First-principles data

r²SCAN run on GeW2 (I4/mcm, No. 140) finished: E_f = 0.34 eV per atom
r2SCAN+rVV10 run on rhombohedral RbNdO2(10-14)/tetragonal CuGaS2(110) interface finished: work of separation W_sep = 0.818 J m⁻², shortest interfacial contact distance = 1.82 Å, interface dipole Δ = -2.43 eV
r²SCAN run on CaAg2V4O12 (P4/nbm) finished: ratio of bulk modulus to shear modulus = 2.66, longitudinal elastic wave velocity (v_l) = 4.90 km s⁻¹, sound velocity v_T (shear mode) = 2.45 km s⁻¹, average sound speed v_avg = 2.75 km s⁻¹, Debye temperature T_D = 340 K, κ_ph,min = 0.94 W m-1 K-1
r2SCAN+rVV10 run on trigonal Sb2Te(0001)/rhombohedral CaPtF6(01-12) interface finished: shortest interfacial contact distance = 2.85 Å, interface dipole Δ = -0.52 eV
r²SCAN run on Ga3AlN4 (Pmn21) finished: E_f = -0.90 eV per atom
r2SCAN+rVV10 run on C8H6Br2HgN4 (P21/c, No. 14) finished: volume = 12.8 Å^3/atom; vs lab value: volume 13.53 Å³/atom (296 K, diffraction)
r²SCAN run on Be2F6KNa (C2/c, No. 15) finished: average Bader volume of K = 18.2 Å^3, average Bader volume of Na = 8.0 Å^3, average Bader volume of Be = 1.3 Å^3, average Bader volume of F = 15.6 Å^3
PBE0 run on PbVO2(SeO3)F (Pbca) finished: E_f = -1.74 eV per atom
r2SCAN+rVV10 run on NbPtS6Sn (P3m1, No. 156) finished: cell parameter a = 3.532 Å, lattice constant c = 17.12 Å, crystal density = 5.379 g/cm3, average nearest-neighbor distance ⟨d_NN⟩ = 2.477 Å
r²SCAN run on Ca3Ga3Ge2Ru (P-62m, No. 189) finished: Ru quadrupolar coupling magnitude = 129 MHz, maximum ruthenium nuclear quadrupole resonance (NQR) frequency = 38.8 MHz, EFG V_zz (Ga) = -6.60 ×10²¹ V/m², EFG asymmetry parameter η at the Ga site = 0.30, Ga quadrupolar coupling magnitude = 27.3 MHz, maximum gallium nuclear quadrupole resonance (NQR) frequency = 13.9 MHz
r²SCAN run on KLaN2Ni (R-3m, No. 166) finished: crystal density = 4.00 g/cm3, ΔE vs. competing phases = 274 meV/atom, cohesive energy = 4.24 eV per atom
r²SCAN run on Y2AgAu3Zn4 (P-4m2) finished: interband ε_2 at 0.5 eV = 116, interband ε_2 at 0.75 eV = 56, interband ε_2 at 1 eV = 33, interband ε_2 at 1.25 eV = 21, interband ε_2 at 1.5 eV = 21, interband ε_2 at 2 eV = 7.8